When CO2 in I-42d is calculated with DFT-r2SCAN, the elastic constant C33 is 332.3 GPa, the elastic constant C44 is 183.9 GPa, the Poisson's ratio (Hill average) is 0.166, the longitudinal speed of sound in a polycrystal is 10.32 km/s, the transverse speed of sound in a polycrystal is 6.526 km/s and the elastic Debye temperature is 1089 K. When CO2 (Pa-3) is measured, the Poisson's ratio is 0.26 (80 K), the longitudinal speed of sound is 2.9 km/s (80 K, sound velocity measurement by Yamashita and Kato) and the transverse speed of sound is 1.65 km/s (80 K, sound velocity measurement by Yamashita and Kato). When CO2 (solid, Pa-3) is measured, the Debye temperature is 140 K (calorimetric, from low-temperature heat capacity).
When gold cobalt selenide (AuCoSe₂) in P6₃/mmc is calculated with DFT-PBEsol, the elastic constant C33 is 305.5 GPa, the elastic constant C44 is 15.80 GPa, the Poisson's ratio (Hill average) is 0.372, the longitudinal speed of sound in a polycrystal is 3.872 km/s, the transverse speed of sound in a polycrystal is 1.748 km/s and the elastic Debye temperature is 220.0 K.
We ran BEEF-vdW on half-Heusler titanium nickel tin and found that its elastic constant C33 is 209 GPa, its elastic constant C44 is 63.2 GPa and its elastic constant C66 is 63.2 GPa.
We ran DFT-PBEsol on ZrMoGe2Sb2 in P4mm and found that its elastic constant C33 is 252.3 GPa, its elastic constant C44 is 86.16 GPa, its Drude plasma energy (mean over directions) is 2.171 eV, its Drude plasma energy (in the basal plane) is 2.036 eV, its resistivity times mean free path, ρλ (mean over directions) is 38.99 10⁻¹⁶ Ω m² and its resistivity times mean free path, ρλ (in the basal plane) is 40.83 10⁻¹⁶ Ω m².
We ran DFT-PBEsol on lutetium scandium silicide (LuScSi) in I4/mmm and found that its elastic constant C33 is 207.6 GPa, its elastic constant C44 is 48.33 GPa, its Poisson's ratio (Hill average) is 0.234, its longitudinal speed of sound in a polycrystal is 4.803 km/s, its transverse speed of sound in a polycrystal is 2.831 km/s and its elastic Debye temperature is 338.5 K.
When C15 HfV₂ is calculated with AM05, the elastic constant C33 is 160 GPa, the elastic constant C44 is 1.7 GPa and the elastic constant C66 is 1.7 GPa. Experiment gives it a C44 of 17 GPa (Laves C15, 200 K).
When barium cadmium bismuth fluoride (BaCdBiF) in P4/nmm is calculated with vdW-DF-C09, the elastic constant C33 is 44.04 GPa, the elastic constant C44 is 12.77 GPa, the Poisson's ratio (Hill average) is 0.332, the longitudinal speed of sound in a polycrystal is 2.912 km/s, the transverse speed of sound in a polycrystal is 1.461 km/s and the elastic Debye temperature is 165.4 K.
When bismuth silicon oxide in I23 is calculated with optB86b-vdW, the elastic constant C33 is 129 GPa, the elastic constant C44 is 26.8 GPa and the elastic constant C66 is 26.8 GPa. Measurements on it find a C44 of 24.7 GPa.
When hafnium manganese phosphide (Hf₃MnP₄) in P3m1 is calculated with DFT-PBEsol, the elastic constant C33 is 269.9 GPa, the elastic constant C44 is 140.3 GPa, the Poisson's ratio (Hill average) is 0.273, the longitudinal speed of sound in a polycrystal is 5.533 km/s, the transverse speed of sound in a polycrystal is 3.090 km/s and the elastic Debye temperature is 407.3 K.
We ran rVV10 on L12 scandium trialuminide and found that its elastic constant C33 is 182 GPa, its elastic constant C44 is 73.4 GPa and its elastic constant C66 is 73.4 GPa.
When Si₃GeSn₂ in P3m1 is calculated with DFT-PBEsol, the elastic constant C33 is 137.0 GPa, the elastic constant C44 is 36.90 GPa, the Poisson's ratio (Hill average) is 0.242, the Vickers hardness (empirical estimate) is 6.179 GPa, the longitudinal speed of sound in a polycrystal is 5.250 km/s and the transverse speed of sound in a polycrystal is 3.064 km/s.
When zinc selenide is calculated with r²SCAN+D3, the elastic constant C33 is 92.5 GPa, the elastic constant C44 is 42.0 GPa and the elastic constant C66 is 42.0 GPa. Measurements on ZnSe (F-43m) find a C44 of 40.6 GPa (295 K, ultrasonic pulse echo).
We ran vdW-DF-cx on CsCl-type cesium iodide in Pm3̄m and found that its elastic constant C33 is 25.1 GPa, its elastic constant C44 is 8.6 GPa and its elastic constant C66 is 8.6 GPa. Measurements on it find a C44 of 6.2 GPa (cesium chloride, single crystal).
We ran PBE+U on nickel orthovanadate in Cmce and found that its elastic constant C33 is 204 GPa, its elastic constant C44 is 57.5 GPa and its elastic constant C66 is 56.7 GPa.
We ran DFT-PBEsol on the Au-Cu compound AuCu₈ in I4/mmm and found that its elastic constant C33 is 209.1 GPa, its elastic constant C44 is 84.28 GPa, its Poisson's ratio (Hill average) is 0.352, its longitudinal speed of sound in a polycrystal is 4.737 km/s, its transverse speed of sound in a polycrystal is 2.261 km/s and its elastic Debye temperature is 330.8 K.
We ran DFT-PBEsol on Ti₄CN₃ in I4/mmm and found that its elastic constant C33 is 594.6 GPa, its elastic constant C44 is 187.6 GPa, its Poisson's ratio (Hill average) is 0.213, its longitudinal speed of sound in a polycrystal is 10.27 km/s, its transverse speed of sound in a polycrystal is 6.203 km/s and its elastic Debye temperature is 966.2 K.
We ran DFT-PBEsol on Ta3Ti3In2 in I4mm and found that its elastic constant C33 is 177.3 GPa, its elastic constant C44 is 90.70 GPa, its Poisson's ratio (Hill average) is 0.293, its longitudinal speed of sound in a polycrystal is 4.607 km/s, its transverse speed of sound in a polycrystal is 2.492 km/s and its elastic Debye temperature is 316.3 K.
We ran optB86b-vdW on langbeinite-type thallium cadmium sulfate and found that its elastic constant C33 is 65.4 GPa, its elastic constant C44 is 19.4 GPa and its elastic constant C66 is 19.4 GPa. In the lab, it shows a C44 of 19.5 GPa (I (cubic), single crystal, Brillouin scattering).
When vanadium molybdenum nitride (VMo₅N₃) in P3m1 is calculated with DFT-PBEsol, the elastic constant C33 is 491.2 GPa, the elastic constant C44 is 101.5 GPa, the Poisson's ratio (Hill average) is 0.360, the longitudinal speed of sound in a polycrystal is 6.977 km/s, the transverse speed of sound in a polycrystal is 3.265 km/s and the elastic Debye temperature is 484.6 K.
When the Ba-Sr-Ca-Pt compound BaSrCa₂Pt in P4/mmm is calculated with DFT-PBEsol, the elastic constant C33 is 56.46 GPa, the elastic constant C44 is 9.99 GPa, the Drude plasma energy (mean over directions) is 2.741 eV, the Drude plasma energy (in the basal plane) is 2.827 eV, the Drude plasma energy (along c) is 2.561 eV and the resistivity times mean free path, ρλ (mean over directions) is 26.64 10⁻¹⁶ Ω m².
We ran HSE06+D3(BJ) on calcium ruthenium arsenide (CaRuAs) in P4/nmm and found that its elastic constant C33 is 124.0 GPa, its elastic constant C44 is 39.25 GPa and its Poisson's ratio (Hill average) is 0.269.
When ZrTiPd2Cu2In2 in P-4m2 is calculated with DFT-PBEsol, the elastic constant C33 is 166.7 GPa, the elastic constant C44 is 74.16 GPa, the Poisson's ratio (Hill average) is 0.375, the longitudinal speed of sound in a polycrystal is 4.689 km/s, the transverse speed of sound in a polycrystal is 2.097 km/s and the elastic Debye temperature is 278.9 K.
When the Ta-Al-W compound TaAl₂W₃ in P4/mmm is calculated with DFT-PBEsol, the elastic constant C33 is 408.2 GPa, the elastic constant C44 is 99.75 GPa, the Poisson's ratio (Hill average) is 0.318, the longitudinal speed of sound in a polycrystal is 4.974 km/s, the transverse speed of sound in a polycrystal is 2.570 km/s and the elastic Debye temperature is 343.2 K.